Calculated properties

| Compound | Space group | Case | Method | Volume [Å³/atom] | expt. |
|---|---|---|---|---|---|
| MgYAuGa | F-43m | - | DFT (LDA) | 19 | - |
| LiIrSn4 | I4/mcm | - | r2SCAN+rVV10 | 21 | volume 20.35 Å³/atom (diffraction) |
| Ce₂Ni₃ZnSi₄ (cerium nickel zinc silicide) | P-4m2 | - | DFT (r2SCAN) | 16 | - |
| KBaB₅O₉ | P2₁/c | - | B3LYP | 13 | volume 12.29 Å³/atom (296 K, diffraction) |
| LaNi₂Al intermetallic | Pmmn | - | DFT (r2SCAN) | 18 | - |
| ordered Sn₀.₂₅Si₀.₇₅ | P2/m | - | r2SCAN+SOC | 23 | - |
| Na₃PmTb₂Se₆ (sodium promethium terbium selenide) | C2/m | - | r2SCAN+rVV10 | 26 | - |
| zinc tin phosphide (ZnSnP₂) | P-4m2 | under 4 GPa | DFT (PBEsol) | 21 | - |
| Fr₂PoBr₂Cl₄ | I4/mmm | - | r2SCAN+rVV10 | 34 | - |
| ZnNiSb₂S₅ | Pm | - | r2SCAN+rVV10 | 23 | - |
| chalcanthite (CuSO₄·5H₂O) | - | - | vdW-DF3-opt2 | 9 | volume 8.54 Å³/atom (100 K, diffraction) |
| LaPdCuAs₂ (lanthanum palladium copper arsenide) | I-4m2 | - | DFT (r2SCAN) | 19 | - |
| Pt₃Se₄ (platinum selenide) | Fd-3m | - | DFT (r2SCAN) | 21 | - |
| AcZn₂ intermetallic | P6₃/mmc | - | DFT (r2SCAN) | 25 | - |
| In4GaAs4Sb | I-4m2 | +1.5% biaxial strain in the (001) plane | DFT (r2SCAN) | 29 | - |
| manganese monoxide (MnO) | P6₃/mmc | - | r2SCAN+U | 13 | MnO (Fm-3m): volume 10.97 Å³/atom (diffraction) |
| CsRb₂SbF₆ | R3 | - | hybrid DFT (HSE06) | 23 | - |
| RhRuF₆ (rhodium ruthenium fluoride) | R-3 | - | DFT (r2SCAN) | 12 | - |
| Li₂IrGa intermetallic | F-43m | - | DFT (r2SCAN) | 13 | Li2IrGa (Fm-3m): volume 13.77 Å³/atom (diffraction) |
| W3TeF16 | P1 | no spin | r2SCAN+rVV10 | 16 | - |
| Pd4AuBi | C2/m | - | DFT (r2SCAN) | 17 | - |
| germania (GeO₂) | P6₃22 | - | DFT (r2SCAN) | 18 | GeO2 (P42/mnm): volume 9.23 Å³/atom (diffraction) |
| AgV₂S₄ (silver vanadium sulfide) | C2/m | - | DFT (r2SCAN) | 18 | - |
| NaSc₂ZrO₂N₂ | R-3m | non-spin-polarized | DFT (r2SCAN) | 12 | - |